{"compound": "FePt3Mg2", "space_group": "P4/mmm", "method": "PBEsol", "lowest optical phonon at the zone centre (negative if imaginary) [cm⁻¹]": 84.11}
{"compound": "Sr4P2Te", "space_group": "Fd-3m", "method": "r²SCAN+rVV10 and r²SCAN", "electron Frohlich coupling": 1.52, "electron polaron binding [meV]": 39, "electron polaron mass [m_e]": 0.59, "hole Frohlich coupling": 3.95, "hole polaron binding [meV]": 106, "mean longitudinal polar phonon [meV]": 25}
{"compound": "Sn(SCN)₂", "space_group": "P1̄", "method": "r²SCAN+rVV10", "energy of formation [eV/atom]": 0.12}
{"compound": "Ba₂Sr₂P₂O", "space_group": "I4/mmm", "method": "LMBJ", "hole mass (harmonic mean over directions) [m_e]": 0.460}
{"compound": "BiH₄Cl", "space_group": "P2₁/m", "method": "r²SCAN+rVV10", "energy above hull [meV/atom]": 55, "cohesive energy [eV/atom]": 2.42, "density [g/cm³]": 4.16, "formation energy with spin-orbit coupling [eV/atom]": -0.213}
{"compound": "α-Bi₂SeO₅", "system": "+1.5% (001) biaxial strain", "method": "r²SCAN+D3(BJ)", "lattice constant a [Å]": 11.53, "lattice constant b [Å]": 16.51, "lattice constant c [Å]": 5.436, "density [g/cm³]": 7.406, "mean distance to the nearest neighbour [Å]": 1.929, "shortest distance from Se to its first shell of neighbours [Å]": 1.696, "measured": "Bi2SeO5 (Aem2): a = 11.425, b = 16.244, c = 5.487 Å (293 K, diffraction, on the paper's own axes)"}
{"compound": "MgZnV₄O₁₀", "space_group": "Amm2", "method": "r²SCAN+U", "quadrupole coupling size (Zn) [MHz]": 5.61, "highest NQR line (Zn) [MHz]": 1.53}
{"compound": "Y₂ZnAl", "space_group": "P4/mmm", "system": "(110) slab, film thickness 10.0 Å", "method": "N12", "remark": "doubtful: it includes the strain energy of another functional's geometry", "surface energy [J/m2]": 1.32}
{"compound": "Ba₇Pd(BO₃)₆", "space_group": "R3̄", "method": "r²SCAN", "highest polar longitudinal frequency [cm-1]": 1334}
{"compound": "Ba₃Ir(CN)₃", "space_group": "P6₃/m", "system": "H interstitial defect (Hᵢ)", "method": "HSE06", "transition level above valence band (+1/-1) [eV]": 0.75, "transition level below conduction band (+1/-1) [eV]": 0.39}
{"compound": "TiNbV", "space_group": "P4/nmm", "method": "r²SCAN", "largest spin moment within a sphere [μB]": 1.69}
{"compound": "K₃Ce₂EuO₆", "space_group": "C2/m", "method": "r²SCAN+U", "nearest neighbours (Ce–O) [Å]": 2.38, "nearest neighbours (Eu–O) [Å]": 2.44, "nearest neighbours (K–O) [Å]": 2.80}
{"compound": "C₂₆H₃₂F₂S₂", "space_group": "P1̄", "method": "r²SCAN+rVV10", "elastic constant (C45) [GPa]": 1.7, "elastic constant (C46) [GPa]": -0.2, "elastic constant (C56) [GPa]": -2.3}
{"compound": "BaFeSn₂F₈", "space_group": "P1̄", "method": "r²SCAN+U", "mean electron mass [m_e]": 1.10}
{"compound": "Ca2RhIr3Sn4", "space_group": "P-4m2", "method": "r²SCAN", "field gradient Vzz (Ca) [×10²¹ V/m²]": 0.90, "field gradient's asymmetry (Ca)": 0.27, "quadrupole coupling size (Ca) [MHz]": 0.888, "highest NQR line (Ca) [MHz]": 0.189, "field gradient's asymmetry (Rh)": 0.00}
{"compound": "Sc₂SbO₂", "space_group": "I4/mmm", "method": "PBEsol", "density of states within about 0.2 eV of the Fermi level [states/eV per atom]": 0.117, "Drude plasma energy (mean over directions) [eV]": 5.092, "Drude plasma energy (in the basal plane) [eV]": 6.227, "Drude plasma energy (along c) [eV]": 0.501, "resistivity times mean free path, ρλ (mean over directions) [10⁻¹⁶ Ω m²]": 22.03, "resistivity times mean free path, ρλ (in the basal plane) [10⁻¹⁶ Ω m²]": 14.73}
{"compound": "C8H14N4S", "space_group": "P-1", "method": "r²SCAN+rVV10", "mean Bader charge (C) [e]": 0.31, "mean Bader charge (H) [e]": 0.07, "mean Bader charge (N) [e]": -0.85, "mean Bader charge (S) [e]": -0.06}
{"compound": "La₃Co₃Ag", "space_group": "P6₃/m", "method": "r²SCAN", "electrons per atom (filled shells, Ag 4d)": 9.8, "band centre from the Fermi level (filled shells, Ag 4d) [eV]": -5.04}
{"compound": "NbMo₂", "space_group": "P3̄m1", "method": "OFR2", "remark": "doubtful: it includes the strain energy of another functional's geometry", "energy of formation [eV/atom]": -0.09}
{"compound": "LuSc(BO3)2", "space_group": "R-3", "method": "r²SCAN", "distance to the next valence band [eV]": 0.28}
{"compound": "Na₄NiRhO₆", "space_group": "C2", "method": "r²SCAN+U", "magnetisation [T]": 0.090}
{"compound": "Mn₃AlC", "space_group": "Pm3̄m", "method": "r²SCAN+DMFT at 600 K with a fixed double counting, paramagnetic", "paramagnet's gap by DMFT [eV]": 0.0, "largest instantaneous local moment along one axis by DMFT [μB]": 2.48, "paramagnet's largest lasting local moment along one axis by DMFT [μB]": 1.64}
{"compound": "Ti₆Ga₂N", "space_group": "I4/mmm", "method": "r²SCAN", "electrons per atom (filled shells, N 2p)": 4.2, "band centre from the Fermi level (filled shells, N 2p) [eV]": -5.29}
{"compound": "ZrTiS₆", "space_group": "Pm", "system": "under +5.4% shear between [010] and [001]", "method": "r²SCAN+D3(BJ)", "lowest optical phonon at the zone centre (negative if imaginary) [cm⁻¹]": 67.80}
{"compound": "KBaScF₆", "space_group": "P3̄1c", "method": "r²SCAN", "energy above hull [meV/atom]": 69, "cohesive energy [eV/atom]": 5.30, "density [g/cm³]": 3.31}
{"compound": "RbNbOI₄", "space_group": "C2", "method": "r²SCAN+rVV10", "electrons per atom (filled shells, Rb 4p)": 6.0, "band centre from the valence band top (filled shells, Rb 4p) [eV]": -10.17, "electrons per atom (filled shells, Nb 4d)": 3.3, "band centre from the valence band top (filled shells, Nb 4d) [eV]": -3.49, "electrons per atom (filled shells, O 2p)": 4.6, "band centre from the valence band top (filled shells, O 2p) [eV]": -4.20}
{"compound": "MgRuIr₂Ga₄", "space_group": "R3̄m", "method": "r²SCAN", "plasma frequency [eV]": 4.82, "rms Fermi velocity [×10⁵ m/s]": 6.94, "resistivity times mean free path [×10⁻¹⁶ Ω m²]": 15.2, "lowest plasma frequency [eV]": 3.07, "highest plasma frequency [eV]": 5.49, "resistivity times mean free path along best axis [×10⁻¹⁶ Ω m²]": 11.6}
{"compound": "Y₃SiTe₂", "space_group": "Immm", "method": "r²SCAN+rVV10", "volume [Å³/atom]": 27.8}
{"compound": "Li₂SO₄", "space_group": "Cmcm", "method": "r²SCAN", "electron mass (along c) [m_e]": 0.64, "electron mass (along a) [m_e]": 0.64, "electron mass (along b) [m_e]": 0.68}
{"compound": "Rb₂CuInCl₆", "space_group": "Fm3̄m", "method": "r²SCAN+rVV10", "field gradient Vzz (Rb) [×10²¹ V/m²]": 0.00, "field gradient Vzz (Cu) [×10²¹ V/m²]": 0.00, "field gradient Vzz (In) [×10²¹ V/m²]": 0.00, "field gradient Vzz (Cl) [×10²¹ V/m²]": 14.3, "field gradient's asymmetry (Cl)": 0.00, "quadrupole coupling size (Cl) [MHz]": 28.2}
{"compound": "Ta₂NiSe₅", "space_group": "Cmcm", "method": "r²SCAN+rVV10", "exfoliation energy [meV/Å²]": 20.3, "exfoliation energy without the dispersion term [meV/Å²]": 4.21}
{"compound": "Fm-3m TbAs(100) on Fm-3m NaBr(100)", "method": "r²SCAN+rVV10", "shortest distance across [Å]": 2.93, "interface dipole [eV]": 1.08}